| formula | space group | case | functional | remark | result | lab value |
|---|---|---|---|---|---|---|
| LiSrP | P4/nmm | - | GGA-PBEsol | - | hole conductivity effective mass (directional harmonic mean) 0.278 mₑ; shear modulus (VRH average) 33.51 GPa; Young's modulus (Voigt–Reuss–Hill average) 81.36 GPa; elastic stiffness coefficient c11 101.9 GPa; elastic stiffness coefficient c12 18.70 GPa | - |
| C18H8N4O2 | C2/m | - | HSE06+D3(BJ) | doubtful | hole conductivity effective mass (directional harmonic mean) 2.109 mₑ | - |
| ordered In0.4Ga0.6As0.8Sb0.2 | Cm | - | r2SCAN meta-GGA | - | hole conductivity effective mass (directional harmonic mean) 0.056 mₑ | - |
| Pb2Zn3Se3Te2 | R3m | at 1 GPa | r2SCAN meta-GGA | - | hole conductivity effective mass (directional harmonic mean) 0.440 mₑ | - |
| PNbO4 | Cmcm | - | r2SCAN meta-GGA | - | hole conductivity effective mass (directional harmonic mean) 1.718 mₑ | - |
| red copper oxide | Pn-3m | - | r2SCAN meta-GGA | - | hole conductivity effective mass (directional harmonic mean) 0.418 mₑ | hole mass = 0.58 m_e (cuprite) |
| C12H12N2S2 | P-1 | at 3 GPa | r2SCAN+rVV10 | - | hole conductivity effective mass (directional harmonic mean) 1.451 mₑ | - |
| PdGeS2Se | C2/m | +1.5% biaxial strain in the (010) plane, other dimensions held | rev-vdW-DF2 | - | hole conductivity effective mass (directional harmonic mean) 1.276 mₑ; strain energy 1.039 meV/atom; average in-plane stress (tensile positive) 0.581 GPa | - |
| ordered Mg0.125Cd0.5Zn0.375S | P3m1 | -1.6% uniaxial strain along [0001] | GGA-PBEsol | - | hole conductivity effective mass (directional harmonic mean) 0.462 mₑ; strain energy 1.615 meV/atom; uniaxial normal stress (compression negative) -1.341 GPa | - |
| Pb5BeS3Se3 | P3m1 | - | GGA-PBEsol | - | hole conductivity effective mass (directional harmonic mean) 0.778 mₑ | - |
| W3Se2Te4 | P3m1 | +1.6% uniaxial strain along [1-100] | SCAN | doubtful: the gap is so narrow that the bands may be inverted | hole conductivity effective mass (directional harmonic mean) 0.583 mₑ | - |
| boron nitride | P-6m2 | +3% uniaxial strain along [1-100], other dimensions held | GFN1-xTB (tight binding) | doubtful | hole conductivity effective mass (directional harmonic mean) 1.895 mₑ | - |
| copper cyanide | P6mm | on the lattice of AuCN | HSE06+D3 | - | hole conductivity effective mass (directional harmonic mean) 2.171 mₑ; median photon energy of the optical transitions 8.263 eV | - |
| ordered ZnGa1.5Al0.5O4 | R-3m | +1.8% shear strain between [1-100] and [0001] | DFT-LDA | doubtful | hole conductivity effective mass (directional harmonic mean) 1.958 mₑ | - |
| Pb3ZrTi2O9 | P4/mmm | at 6 GPa | r2SCAN meta-GGA | - | hole conductivity effective mass (directional harmonic mean) 0.445 mₑ | - |
| Cs3AuGe4 | Pmmn | -1.5% uniaxial strain along [010] | r2SCAN meta-GGA | doubtful | hole conductivity effective mass (directional harmonic mean) 0.466 mₑ | - |
| dolomite CaMgC2O6 | - | - | r2SCAN+D3(BJ) | doubtful | hole conductivity effective mass (directional harmonic mean) 4.055 mₑ | - |
| ordered Cs0.5Rb0.5AuBrF2 | Cm | - | WC | doubtful: it relaxed to a cell whose proportions differ from the given one's by over 8% | hole conductivity effective mass (directional harmonic mean) 3.062 mₑ | - |
| Sr4Al6O12Te | I-43m | - | HSE06 hybrid DFT | doubtful | hole conductivity effective mass (directional harmonic mean) 4.242 mₑ | - |
| LiAg2TaSe4 | I-4 | -4.5% uniaxial strain along [100] | GLLB-SC | doubtful | hole conductivity effective mass (directional harmonic mean) 1.337 mₑ | - |
| ordered InGa0.5Al0.5Sb0.5As2.5 | Cm | - | r2SCAN meta-GGA | - | hole conductivity effective mass (directional harmonic mean) 0.496 mₑ; highest phonon frequency at q = 0 for the cell used in the calculation 349.1 cm⁻¹ | - |
| beta-trisilicon tetranitride | - | -0.8% uniaxial strain along [0001] | GGA-PBEsol | - | hole conductivity effective mass (directional harmonic mean) 1.028 mₑ; strain energy 1.156 meV/atom; uniaxial normal stress (compression negative) -4.140 GPa | - |
| PbCdSe2 | P63mc | -4.5% uniaxial strain along [11-20] | GLLB-SC | - | hole conductivity effective mass (directional harmonic mean) 0.375 mₑ | - |
| Li4ZnN2 | R-3m | - | vdW-DF2 | - | hole conductivity effective mass (directional harmonic mean) 1.274 mₑ | - |
| KAuO2 | C2/m | - | GGA-PBEsol | - | hole conductivity effective mass (directional harmonic mean) 1.567 mₑ; shear modulus (VRH average) 18.15 GPa; Young's modulus (Voigt–Reuss–Hill average) 48.78 GPa; median photon energy of the optical transitions 5.859 eV; isotropic Poisson ratio (VRH) 0.344 | - |
| Ca2Cl3F | Pmn21 | - | WC | - | hole conductivity effective mass (directional harmonic mean) 2.748 mₑ | - |
| Rb2BiSbO4 | C2 | - | r2SCAN meta-GGA | - | hole conductivity effective mass (directional harmonic mean) 2.240 mₑ; highest phonon frequency at q = 0 for the cell used in the calculation 611.3 cm⁻¹; E_mix (ref. RbSbO2 and RbBiO2, both C2/c) 0.104 meV/atom | - |
| ordered BeSn0.5Ge0.5P0.5As1.5 | P1 | at 1.5 GPa | GLLB-SC | - | hole conductivity effective mass (directional harmonic mean) 0.208 mₑ | - |
| Os4SiGe3 | R3 | - | GGA-PBEsol | - | hole conductivity effective mass (directional harmonic mean) 1.010 mₑ; shear modulus (VRH average) 76.21 GPa; Young's modulus (Voigt–Reuss–Hill average) 204.2 GPa; highest phonon frequency at q = 0 for the cell used in the calculation 452.8 cm⁻¹; median photon energy of the optical transitions 2.352 eV; E_mix (ref. OsGe and OsSi, both P213) 8.944 meV/atom | - |
| LaAgOSe | P4/nmm | - | TASK | - | hole conductivity effective mass (directional harmonic mean) 0.622 mₑ | - |
| Ag3PS3 | R3c | - | r2SCAN meta-GGA | - | hole conductivity effective mass (directional harmonic mean) 0.566 mₑ | - |
| Mg2Sc3AlO8 | R-3m | - | r2SCAN meta-GGA | doubtful | hole conductivity effective mass (directional harmonic mean) 1.204 mₑ | - |